Computed values

We ran r²SCAN on tetragonal Y2CrO6 (No. 121) (remark: signs depend on the cell's orientation) and found that its second-harmonic coefficient (d14) is -0.11 pm/V.
We ran r2SCAN+rVV10 on triclinic C12H24N10O8Zn (No. 2) and found that its energy above hull is 182 meV/atom, its cohesive energy is 4.44 eV/atom and its density is 1.69 g/cm³.
We ran r²SCAN on tetragonal Ca2ZrPt7P3 (No. 119) and found that its field gradient Vzz (Ca) is -0.60 ×10²¹ V/m², its field gradient's asymmetry (Ca) is 0.11, its quadrupole coupling size (Ca) is 0.587 MHz, its highest NQR line (Ca) is 0.126 MHz, its field gradient Vzz (Zr) is -0.35 ×10²¹ V/m² and its field gradient's asymmetry (Zr) is 0.00.
We ran HSE06 + spin-orbit coupling on p-type carriers in monoclinic TeS2O8 (No. 12) and found that its highest power factor over relaxation time (300 K) is 15 ×10¹⁰ W/(m K² s), its highest power factor over relaxation time (600 K) is 15 ×10¹⁰ W/(m K² s) and its highest power factor over relaxation time (900 K) is 12 ×10¹⁰ W/(m K² s).
Measurements on unstrained Fe2CoSi (F-43m) find a saturation moment per atom of 1.3 μB (polycrystal, 1.8 K, SQUID magnetometry). When XA-type Fe2CoSi (+1.5% (001) biaxial strain, out-of-plane dimension fixed) is calculated with DFT-LDA, the net moment is 1.18 μB per atom.
When CdS(110) [F-43m] with a CaO2(001) [I4/mmm] overlayer is calculated with r2SCAN+rVV10, the work of separation is 0.381 J/m², the shortest distance across is 2.42 Å and the interface dipole is -0.488 eV.
When n-type conduction in 3R-tungsten diselenide is calculated with HSE06 + spin-orbit coupling, the Seebeck coefficient at 600 K (doping 1e+18 per cm³) is -600 μV/K, the Seebeck coefficient at 600 K (doping 1e+19 per cm³) is -403 μV/K, the Seebeck coefficient at 600 K (doping 1e+20 per cm³) is -221 μV/K and the Seebeck coefficient at 600 K (doping 1e+21 per cm³) is -114 μV/K.
We ran r²SCAN on InGa2AlSb4 (I-4) and found that its hole mass (harmonic mean over directions) is 0.094 m_e, its shear modulus (Hill average) is 30.57 GPa, its Young's modulus (Hill average) is 76.58 GPa, its elastic constant C11 is 80.87 GPa and its elastic constant C12 is 37.26 GPa.